Simulation summary

r²SCAN predicts that MgGaAlS₄ in Imma, no. 74 has an energy above hull of 42 meV/atom, a cohesive energy of 4.05 eV/atom and a density of 3.15 g/cm³.
r²SCAN gives NiRh₂ in P4/nmm, no. 129 a nearest neighbours (Ni–Ni) of 2.47 Å, a nearest neighbours (Ni–Rh) of 2.57 Å and a nearest neighbours (Rh–Rh) of 2.66 Å.
r2SCAN+rVV10 predicts that V₂MoSe₄S₂ in P3m1, no. 156 has an electron density of states mass of 4.4 m_e, an effective density of conduction states at 300 K of 2.3e+20 per cm³, a distance to the next conduction band of its spin of 0.50 eV, a distance to the conduction bottom of the other spin of 0.02 eV, a hole mass of 1.4 m_e and a hole density of states mass of 0.89 m_e.
r²SCAN gives Ba₂MgRuO₆ in Fm3̄m, no. 225 a magnetic moment of 0.20 μB/atom.
r2SCAN with HSE06 band edges predicts that Si(111) contacted by TiSi₂, with In segregated at the interface (remark: this method failed its lab check) has an electron barrier of 0.50 eV and a hole barrier of 0.62 eV.
r²SCAN gives YbIrSb in Pnma, no. 62 a plasma frequency of 2.98 eV, a rms Fermi velocity of 2.16 ×10⁵ m/s, a resistivity times mean free path of 16.9 ×10⁻¹⁶ Ω m², a lowest plasma frequency of 2.55 eV, a highest plasma frequency of 3.52 eV and a resistivity times mean free path along best axis of 12.6 ×10⁻¹⁶ Ω m².
r²SCAN predicts that La2SiO4 in Cmcm has a volume of 16.3 Å³/atom.
r²SCAN gives Y2ScMgO in P4/mmm a unscreened plasma energy of free electrons of 3.02 eV, a least unscreened plasma energy over polarisations of 2.90 eV, a lowest plasmon of 7.39 eV, a sunlight absorbed by an opaque piece of 48 %, a daylight through a 10 nm film of 28 % and a width of hyperbolic range of 0.00 eV.
r2SCAN+rVV10 with HSE06 band edges gives a Se vacancy defect (Vac_Se) in cinnabar-type HgSe (remark: further charges may be stable) a transition level above valence band (+2/0) of 0.52 eV and a transition level below conduction band (+2/0) of 0.91 eV.
r²SCAN gives RbK₄Pu₃O₁₂ in Im3̄m, no. 229 a net spin moment (with spin-orbit coupling) of 2.75 μB per formula unit.
r²SCAN gives Fe–Co–B glass (58 at.% Fe, 7 at.% Co and 35 at.% B) (remark: a learned potential made the glass) a density of 7.14 g/cm³.
HSE predicts that Mn₂Zr₃S₈ in C2/m, no. 12 has a theoretical band gap of 1.32 eV.
r2SCAN+rVV10 gives C₁₆H₁₆O₃ in P1̄, no. 2 an electron effective mass of 9.50 m_e.
r²SCAN gives a neutral Mn vacancy in Li2MnZrSe4 in P2/m (32-atom cell) (remark: not the ground state) a mean outward shift of the defect site's first shell of neighbours of 0.085 Å and a largest shift of a host atom of 0.183 Å.
r²SCAN predicts that Zr₅GeBi₃ in P6₃/mcm, no. 193 has a volume of 22.4 Å³/atom.
r2SCAN+U gives kröhnkite-type Na₂Mn(SO₄)₂·2H₂O a formation energy of -1.70 eV/atom. Experimentally, it has a formation enthalpy of -732.7 kcal/mol for Na2Mn(SO4)2(H2O)2, or -1.672 eV/atom (298 K).
r2SCAN+SOC predicts that In₂Sn₂O₇ in Fd3̄m, no. 227 has a valence split off energy of 0.023 eV, a valence spin splitting of 0.00 meV, a valence spin splitting coefficient α of 0.00 eV Å, a conduction spin splitting of 0.00 meV and a conduction spin splitting coefficient α of 0.00 eV Å.
r2SCAN+U gives Tl₃MgNi₂F₉ in P3̄m1, no. 164 an electrons per atom (filled shells, Tl 6s) of 1.9, a band centre from the valence band top (filled shells, Tl 6s) of -1.91 eV, an electrons per atom (filled shells, Tl 6p) of 0.5, a band centre from the valence band top (filled shells, Tl 6p) of -3.75 eV, an electrons per atom (filled shells, Ni 3d) of 8.1 and a band centre from the valence band top (filled shells, Ni 3d) of -2.73 eV.
GGA-PBE gives Na2MnGe2Se6 in I4/mcm (remark: in its own antiferromagnetic order) a magnetic moment of 0.00 μB/atom.
HSE predicts that a neutral Al vacancy defect (Vac_Al) in Ag₇Al in P4/mmm, no. 123 (32-atom host supercell) has a density of states within about 0.4 eV of the Fermi level of 0.253 states/eV per atom.
MGGAC predicts that Co substituting for Li (Co_Li) in LiCaGaN₂ in P2₁/c, no. 14 (with 12.5% cobalt) has a net spin moment of the cell of 1.998 μB and a largest spin moment on one atom of 1.886 μB.
r²SCAN predicts that Ta₂Co₃Ru in P6₃/mmc, no. 194 has a states at the Fermi level per eV per atom of its element (Ta 5d) of 1.13, a states at the Fermi level per eV per atom of its element (Co 3d) of 1.25 and a states at the Fermi level per eV per atom of its element (Ru 4d) of 0.62.
r²SCAN gives Zr2Ni2Rh in P4/mbm a colour CIELAB (L*) of 77, a colour CIELAB (a*) of 4, a colour CIELAB (b*) of 0.00 and a colour CIELAB (C*) of 4.
r2SCAN with HSE06 band edges gives c-BN(110) contacted by Mg (remark: this method failed its lab check) an electron barrier of 2.60 eV and a hole barrier of 3.18 eV.
r²SCAN predicts that Rb₃LaPu₂O₉ in P3m1, no. 156 has an energy above hull of 52 meV/atom, a cohesive energy of 5.23 eV/atom, a density of 6.77 g/cm³ and a formation energy with spin-orbit coupling of -2.751 eV/atom.
r2SCAN+rVV10 gives h-BN in P6₃/mmc, no. 194 a shear modulus of 100 GPa, a Young's modulus of 245 GPa, a Poisson ratio of 0.22, a density of 2.33 g/cm³, a hydrostatic bulk modulus of 35.1 GPa and a universal anisotropy index of 72. Measurements on it find a Young's modulus of 84 GPa (h-BN, ceramic, 298 K), a Poisson's ratio of 0.2 (hexagonal (h-BN)), a density of 2.27 g/cm³ (hexagonal, ceramic, sintered) and a bulk modulus of 25.6 GPa (hexagonal layered, AA' stacking). Measurements on BN (cubic, F-43m) find a shear modulus of 405 GPa (polycrystal, 298 K, binderless sintered, grain size 2-12 um).
r2SCAN+rVV10 gives ordered Ba₀.₅Sr₀.₅SnSe₂ (201̄) in P2, no. 3 a surface energy of 0.32 J/m2.
r²SCAN predicts that BaPd₂InSb in P4/nmm, no. 129 has a nearest neighbours (Pd–Sb) of 2.69 Å, a nearest neighbours (Pd–In) of 2.76 Å and a nearest neighbours (Ba–Pd) of 3.52 Å.
r2SCAN+rVV10 gives SrMgBiF in P4/nmm, no. 129 (at 300 kelvin) a lattice thermal conductivity of 2.8 W/(m K), an isotopically pure lattice thermal conductivity of 2.9 W/(m K), a lattice thermal conductivity in 100 nm grains of 2.1 W/(m K), a lattice thermal diffusivity of 1.7 mm²/s, an isochoric heat capacity of 1.63 MJ/(m³ K) and a heat capacity weighted anharmonic linewidth percent of frequency of 2.4.
r2SCAN+rVV10 gives Y8InS4 in I4/m a field gradient Vzz (In) of 2.66 ×10²¹ V/m², a field gradient's asymmetry (In) of 0.00, a quadrupole coupling size (In) of 49.6 MHz, a highest NQR line (In) of 8.26 MHz, a field gradient Vzz (S) of 0.78 ×10²¹ V/m² and a field gradient's asymmetry (S) of 0.00.
HSE gives AlVO₃ in P2₁/m, no. 11 a theoretical least direct gap of 3.57 eV.
r²SCAN predicts that W2Mn3Co in R-3m has a Curie Weiss temperature of -1570 K.